Calculated properties

[DFT (LDA)] fluorite-type Ga2Pt in Fm-3m, compare: mixture: V_LDA = 16.84 Å³/atom, LDA formation energy = -0.587 eV atom⁻¹ [experiment: volume 17.21 Å³/atom (diffraction)]
[DFT (r2SCAN)] tetragonal UCs2OCl4 in P4/mmm: calculated density = 3.89 g cm⁻³, cohesive energy = 4.41 eV atom⁻¹
[revPBE] tetragonal molybdenum germanide (Mo5Ge3) in I4/mcm, In_{Ge} center (next to 2 Ge and 8 Mo), x_In = 16.7%: electronic density of states near the Fermi level (within about 0.4 eV) = 0.637 states/eV per atom
[hybrid DFT (HSE06)] monoclinic sodium lithium titanium oxide (Na3LiTi2O6) in C2/c: net magnetic moment μ = 0.0 μB/atom
[DFT (LDA)] monoclinic scandium silver iodide (ScAgI4) in P2/m: computed Eg (direct) = 0.631 eV
[DFT-PBEsol] tetragonal intermetallic Pt2CuAl in I-4m2: bulk resistivity × MFP, basal plane = 15.26 10⁻¹⁶ Ω m², product of resistivity and electron mean free path along the c direction = 6.610 10⁻¹⁶ Ω m², VRH Poisson's ratio = 0.402, longitudinal acoustic velocity (polycrystalline average) = 4.357 km s⁻¹, transverse sound velocity vt of the polycrystalline aggregate = 1.763 km s⁻¹, elastic Debye temperature θD = 247.5 K
[DFT-PBEsol] trigonal intermetallic Pt2Ga3 in P-3m1, (0001) in-plane biaxial strain of +1.5%, no out-of-plane cell relaxation: product of resistivity and electron mean free path along the c direction = 23.58 10⁻¹⁶ Ω m², energy difference ΔE with respect to the unstrained lattice = 6.513 meV per atom, mean biaxial stress (tension positive) = 4.218 GPa
[DFT (r2SCAN)] rhombohedral Si2BON3 in R-3c: calculated density = 2.48 g cm⁻³, decomposition energy (negative if stable) = 42 meV per atom, cohesive energy = 6.34 eV atom⁻¹
[DFT (r2SCAN)] Th2BeAlSi2 in Imm2: r2SCAN resistivity of a square wire of width 8 nm at room temperature = 32.9 μΩ cm
[PET-OMat-S (machine-learned potential)] trigonal Al2In2P3As in P3m1: average lattice thermal conductivity at room temperature = 29.44 W/m-K, κL perpendicular to c at room temperature = 33.84 W/m-K, lattice thermal conductivity in the c direction at room temperature = 20.64 W/m-K, isotropic average of the lattice thermal conductivity tensor at room temperature in the absence of isotopic disorder = 29.51 W/m-K
[r2SCAN+rVV10] monoclinic RhMgSeCl3 in P21/m (remark: or more): heaviest principal electron mass = 50 m₀
[r2SCAN+rVV10] hexagonal tin tantalum sulfide (SnTaS2) in P63/mmc: E_form = -1.0 eV atom⁻¹